Simulation summary

compound; space group; case; theory; result; experiment
Na2PtF6; P321; -; r2SCAN; "mass density 4.62 g cm⁻³; energy above the lowest-energy combination of other phases -164 meV per atom; cohesive energy of the solid 3.76 eV/atom"; -
lithium barium arsenide (Li₂BaAs); Pmmn; -; r²SCAN+rVV10; "mass density 3.89 g cm⁻³; cohesive energy of the solid 2.93 eV/atom"; -
WSTe; R3m; freestanding sheet, 1 layer thick; SevenNet-0+D3(BJ) (machine-learned potential); cleavage energy 0.65 J/m2; -
scandium nickel silicide (Sc₂Ni₃Si); P6₃/mmc; -; r2SCAN; "G-modulus 84 GPa; Young modulus 214 GPa"; -
MgGeN₂; R3̄m; -; PBE; softest optical mode frequency at q = 0 (negative if unstable) 202.8 cm⁻¹; -
1T-TaS₂; P3̄m1; freestanding sheet, 3-layer-thick film; rVV10; cleavage energy 0.49 J/m2; -
VO₂F; Cc; -; r2SCAN; ε∞ 5.14; -
Cs₂SiTe₃; C2/m; -; r²SCAN+rVV10; E_form -0.84 eV/atom; -
AlB2-type YB₂; -; (0001) plane strained biaxially by -1.2%; MACE-MPA-0 (machine-learned potential); volume per atom 11.7 A^3/atom; unstrained YB2 (P6/mmm): volume = 11.98 Å³/atom (diffraction)
Pb₂SSe; P4/mmm; (110) plane strained biaxially by +2.4%; LDA; "unit-cell edge length a 4.246 Å; c 6.082 Å; mass density 7.962 g cm⁻³; avg. NN distance rNN 2.960 Å; shortest Se–X distance (X in the first shell) 2.960 Å; maximum distance from Se to its first-shell neighbors 3.043 Å"; -
VLi₄Cl₆F; F4̄3m; -; r²SCAN+U; E_form -2.02 eV/atom; -
galena (PbS); -; -; r²SCAN, of the electrons alone, at long wavelengths; "optical anisotropy Δn 0.000; index of refraction 3.789"; refractive index = 4.29 (at 619.9 nm)
SrIF; R3̄m; -; HSEsol; net magnetization 0.00 μB/atom; -
Cu4ICl3; P-43m; -; PET-OMAD-S (machine-learned potential); "VRH shear modulus G 11.86 GPa; isotropic Young's modulus in the Voigt–Reuss–Hill (VRH) scheme 33.28 GPa; maximum zone-centre phonon frequency ω_max of the modelled cell 234.7 cm⁻¹; mixing enthalpy with respect to F4̄3m CuI and F4̄3m CuCl 15.97 meV per atom; Hill-averaged Poisson ratio 0.404; longitudinal acoustic velocity (polycrystalline average) 3.833 km/s"; -
intermetallic CaPdSn; Pnma; -; r2SCAN; "majority-minus-minority spin polarisation of the current 0.0 %; ħω_p (minimum over directions) 3.24 eV; free-carrier plasma frequency along the direction where it is highest 4.15 eV; resistivity–mean free path product 21.0 10⁻¹⁶ Ω m²; minimum ρλ over the transport axes 17.6 10⁻¹⁶ Ω m²; resistivity times electron mean free path along the axis where the product is largest 30.9 10⁻¹⁶ Ω m²"; -
magnesium nickel nitride (Mg₂Ni₃N); R3̄m; -; r2SCAN; "density of states N(E) averaged over approximately EF ± 0.2 eV 0.504 states/eV per atom; VRH shear modulus G 53.45 GPa; isotropic Young's modulus in the Voigt–Reuss–Hill (VRH) scheme 142.5 GPa; elastic stiffness c11 240.5 GPa; elastic stiffness c12 108.2 GPa; elastic stiffness c13 85.30 GPa"; -